Calculations on α-quartz silicon(IV) oxide in P3_221, #154 ((0001) plane strained biaxially by +2%) with DD-PBE0 yield a computed min. direct gap of 10.62 eV. In experiments on unstrained SiO2 (P42/mnm), the optical gap is 8.75 eV (single crystal, 290 K, optical absorption threshold). With r2SCAN meta-GGA, we obtain for La2PdGa3 in P6_3/mmc, #194 an energy width ΔE of the hyperbolic window of 0.00 eV and an average imaginary part of the interband relative permittivity (800–2500 nm) of 39. Calculations on valence-band holes in zavaritskite (bismuthyl fluoride) with r²SCAN + spin-orbit coupling yield a highest power factor normalised by the relaxation time at 300 K of 13 ×10¹⁰ W/(m K² s), a highest power factor normalised by the relaxation time at 600 K of 32 ×10¹⁰ W/(m K² s) and a highest power factor normalised by the relaxation time at 900 K of 48 ×10¹⁰ W/(m K² s). With r²SCAN+rVV10, we obtain for a (010)-oriented ordered Ga0.2Al0.8Sb surface in Imm2, #44 (outermost layer GaSb, subsurface AlSb and, on the other side, outermost layer AlSb, subsurface AlSb, AlSb and AlSb) a surface energy γ̄ (mean of top and bottom surfaces) of 0.72 J/m², an energy of the lowest unoccupied surface state below the CBM of 0.49 eV and an average of the principal surface stresses (mean of both faces, tension positive) of 0.5 N/m. With r²SCAN+SOC, we obtain for HfMoSi in P-62m, #189 an average DOS within approximately ±0.2 eV of the Fermi level of 0.949 states/eV per atom. Calculations on Na4CuTeO6 in C2/c with r²SCAN+U yield an electric field gradient V_zz at Cu of -9.47 ×10²¹ V/m², a η of the EFG at Cu of 0.31, a magnitude of C_Q(Cu) of 50.4 MHz, a highest nuclear quadrupole resonance frequency of copper of 25.6 MHz, an electric field gradient V_zz at Te of 8.22 ×10²¹ V/m² and a η of the EFG at Te of 0.16. With r²SCAN+rVV10, we obtain for B1 lithium hydride a TO phonon frequency at Γ of 614 cm⁻¹. As measured, LiH (Fm-3m) has a zone-centre TO phonon of 588 cm⁻¹ (natural Li, infrared transmission). Calculations on TiVSi in P4/nmm (+2% uniaxial strain along [100], other dimensions held) with HSE06 hybrid DFT yield a computed E_g of 0.0 eV. With r2SCAN meta-GGA, we obtain for ordered TiI2.5Br0.5 in Cm, #8 a largest on-site spin moment of 0.952 Bohr magnetons. With r2SCAN meta-GGA, we obtain for RbCrUO6(OH)·H2O in P2_1/c, #14 a frequency of the highest phonon mode of 3666 cm⁻¹, a maximum ω_LO(Γ) of 3666 cm⁻¹, a mean phonon frequency of 631 cm⁻¹, a first-moment Debye temperature of 1210 K, a maximum phonon gap of 1887 cm⁻¹ and a zero-point energy (ZPE) of 117.3 meV per atom. With r²SCAN + spin-orbit coupling, we obtain for CB electrons in molybdic anhydride-II in P2_1/m, #11 a highest power factor normalised by the relaxation time at 300 K of 13 ×10¹⁰ W/(m K² s), a highest power factor normalised by the relaxation time at 600 K of 31 ×10¹⁰ W/(m K² s) and a highest power factor normalised by the relaxation time at 900 K of 49 ×10¹⁰ W/(m K² s). With r²SCAN+rVV10, we obtain for TcI4 in P2/c an electron effective mass of 2.10 m₀. Calculations on Cd4Hg2Se2TeS3 in C2, #5 with HSE06 hybrid DFT yield an enthalpy of formation of -0.6 eV per atom. With r²SCAN+D4, we obtain for monoclinic nickel tungsten oxide a spin contribution to the Ni magnetic moment of 1.63 Bohr magnetons. In experiments on it, the ordered moment is 2.25 μB (single crystal, for Ni, single-crystal neutron diffraction). With r2SCAN meta-GGA, we obtain for Ba2SrRuO6 in Fm-3m, #225 an electric field gradient V_zz at Ba of 0.00 ×10²¹ V/m², an electric field gradient V_zz at Sr of 0.00 ×10²¹ V/m², an electric field gradient V_zz at Ru of 0.00 ×10²¹ V/m², an electric field gradient V_zz at O of 2.96 ×10²¹ V/m², a η of the EFG at O of 0.00 and a magnitude of C_Q(O) of 1.83 MHz. Calculations on Sc6Pd5Ag in Immm, #71 with r2SCAN meta-GGA yield an average net Bader charge per Sc atom of 1.59 e, an average net Bader charge per Pd atom of -1.65 e and an average net Bader charge per Ag atom of -1.28 e. With rVV10, we obtain for CO2 in Pnma (at 2 GPa) (remark: without LO-TO splitting) a highest phonon wavenumber at q = 0 (without LO–TO splitting) of 2330 cm⁻¹. Experimentally, CO2 (alpha-CO2 (cubic), Pa-3) has a highest zone-centre phonon of 2344 cm⁻¹ (film, 65 K, infrared transmission spectroscopy). With r2SCAN meta-GGA, we obtain for magnesium metavanadate in C2/m, #12 (remark: doubtful: this method may have relaxed the cell to another structure than the given one) a distance from oxygen to the closest atom in its first coordination shell of 1.625 angstrom and a first-shell O bond distance (max.) of 2.316 angstrom. With HSE06 hybrid DFT, we obtain for Ge4STe3 in R3m (-0.5% biaxial strain in the (0001) plane) a mean atomic volume of 26 Å³ per atom. Calculations on CuTaNbS4 in P3m1 with r²SCAN+rVV10 (remark: metallic, and in good metals electrons carry most of the heat) yield a B/G ratio of 2.06, a longitudinal elastic wave velocity (v_l) of 4.33 km s⁻¹, a v_t of 2.35 km s⁻¹, an average elastic wave velocity v_m of 2.63 km s⁻¹, a Θ_D of 300 K and a minimum lattice thermal conductivity κ_min of 0.74 W/mK. Calculations on MgTa6C3S6 in C2/m, #12 with r2SCAN meta-GGA yield a mean Bader basin volume V_Bader of Mg of 5.6 Å3, a mean Bader basin volume V_Bader of Ta of 11.6 Å3, a mean Bader basin volume V_Bader of C of 11.8 Å3 and a mean Bader basin volume V_Bader of S of 24.0 Å3. With r2SCAN meta-GGA, we obtain for a (100)-oriented LaY4In5 surface in P4/mmm, #123 (outermost layer 5 In, subsurface LaY4) an electron work function of 4.0 eV. With r2SCAN meta-GGA, we obtain for RbGaCr2O8 in C2/m, #12 a bulk elastic modulus of 32 GPa. Calculations on Hg2ZnS3 in Cmc2_1, #36 with r2SCAN meta-GGA yield a computed minimum vertical band gap in the presence of SOC of 0.62 eV. Calculations on YCuHfS4 in Imma, #74 with HSE06 + spin-orbit coupling yield a 600 K thermoelectric power (TEP) without doping of -228 uV/K and a 900 K thermoelectric power (TEP) without doping of -170 uV/K. With r²SCAN+U, we obtain for BaMn2CmO6 in P4/mmm, #123 a highest magnetic moment on any atom of 6.64 Bohr magnetons, a spontaneous magnetization of 0.00 T, an abs(P(E_F)) of 100 % and an energetic preference for ferromagnetism over the lowest-lying alternative ordering of -5 meV per magnetic atom. Calculations on Ba2InSbAs in P2_1/m, #11 with r²SCAN+rVV10 yield an average net Bader charge per Ba atom of 1.29 e, an average net Bader charge per In atom of 0.15 e, an average net Bader charge per Sb atom of -1.26 e and an average net Bader charge per As atom of -1.47 e. Calculations on the crystalline Pt3Ti/a-ZrO2 interface, with 7 interfacial O atoms per nm² with r2SCAN meta-GGA (remark: a learned potential made the glass; this method failed its lab check) yield an effective metal work function of 5.266 eV. Calculations on La on Zr's site next to P on Si's site in ZrSiO4 in I41/amd with HSE06 hybrid DFT yield a charge-state transition level (0/+1) referenced to the VBM of 0.26 eV, a charge-state transition level (0/+1) under the CBM of 6.20 eV, a charge-state transition level (-2/0) referenced to the VBM of 5.80 eV and a charge-state transition level (-2/0) under the CBM of 0.65 eV. With DFT-LDA, we obtain for MgLiVO4 in Cmcm, #63 a mean clamped-ion dielectric constant of 3.616 and a mean long-wavelength refractive index of 1.902. Calculations on NaRuO(AsO4) in C2/c, #15 with r2SCAN meta-GGA yield an enthalpy of formation of -1.5 eV per atom. Calculations on a Mg–C defect pair (Mg_Si–C_Si) in 4H-carborundum with HSE06 hybrid DFT yield a net magnetic moment of the defect with charge -1 of 1 Bohr magnetons and a net magnetic moment of the defect with charge -2 of 0 Bohr magnetons.